Mg2NiPt(111) slab (space group Fm-3m)
functional: r2SCAN
γ_surf: 1.49 J/m2

Ca2TeBr2 (space group P-3m1)
functional: HSE06+D3
ΔHf: -2.11 eV per atom

NiMoO4 (space group Cmcm), 600 K
functional: r2SCAN+U
κ_lat (a axis): 5.2 W m-1 K-1
κ_lat (b axis): 4.5 W m-1 K-1
lattice thermal conductivity along the c axis: 4.3 W m-1 K-1

InGe2As (space group Pmm2), temperature: 300
functional: r2SCAN+rVV10
remark: without scattering by electrons
maximum directional lattice thermal conductivity at 300 K from the Boltzmann transport equation with r2SCAN: 16.13 W m-1 K-1
direction-averaged phonon thermal conductivity of the isotopically pure crystal at 300 K from the Boltzmann transport equation with r2SCAN: 13.74 W m-1 K-1
lattice thermal conductivity κa at 300 K from r2SCAN BTE calculations: 16.13 W m-1 K-1
component of the lattice thermal conductivity tensor along b at 300 K (DFT-r2SCAN, BTE): 12.44 W m-1 K-1
phonon thermal conductivity along the c axis at 300 K from r2SCAN Boltzmann transport calculations: 11.72 W m-1 K-1

ScSbO4 (space group Cmmm)
functional: r2SCAN
electron band mass: 0.38 m₀

MnCo4Ga3 (space group Pmmm)
functional: r2SCAN
DOS at the Fermi level: 0.35 per eV per atom

CsNaPH (space group P3m1)
functional: r2SCAN+rVV10
hole effective mass mh* in the (001) plane: 1.7 m₀
effective mass of holes in the c direction: 5.9 m₀

Y3PdGa3 (space group C2/m)
functional: r2SCAN
volume per atom: 22.2 Å³/atom

Cs3TaS4 (space group Pnma)
functional: HSE06
ε_inf: 3.43
index of refraction (n): 1.85
birefringence: 0.015
sub-bandgap reflectance: 0.089
electronic polarisability: 30.2 Å³ per formula unit

HfTa2TiN2 (space group Pm)
functional: r2SCAN+SOC
near-Fermi-level density of states (DOS, window half-width ≈ 0.2 eV): 0.279 states/eV per atom

Eu3Au (space group Pnma)
functional: r2SCAN
5d-projected local density of states at the Fermi level per eV per europium atom: 0.89
4f-projected local density of states at the Fermi level per eV per europium atom: 0.28
5d-projected local density of states at the Fermi level per eV per gold atom: 0.058

BaMg3TiN4 (space group Cm), point defect Al_Ti
functional: r2SCAN with HSE06 band edges
remark: further charges may be stable
(0/-) defect level above the top of the valence band: 0.46 eV
(0/-) defect level below the bottom of the conduction band: 2.87 eV

La2Ir3AuSn4 (space group P-4m2)
functional: r2SCAN
density: 11.2 g/cc

VFe7Co4 (space group Immm)
functional: r2SCAN
bulk modulus K: 189 GPa

Nb14MoRu (space group Cmmm)
functional: r2SCAN
Vzz(Mo): 4.72 ×10²¹ V/m²
EFG asymmetry parameter η at the Mo site: 0.78
magnitude of the Mo quadrupole coupling constant: 2.51 MHz
highest zero-field quadrupole resonance frequency of the Mo nuclei: 0.688 MHz
Vzz(Ru): -1.53 ×10²¹ V/m²
EFG asymmetry parameter η at the Ru site: 0.25

Cd5Se3Te2(010) slab (space group R3m), thickness t = 6.6 Å
functional: SOGGA
calculated minimum direct band gap: 1.424 eV
measured: CdSe0.6Te0.4 (hexagonal, P63mc): band gap 1.55 eV (film, optical absorption)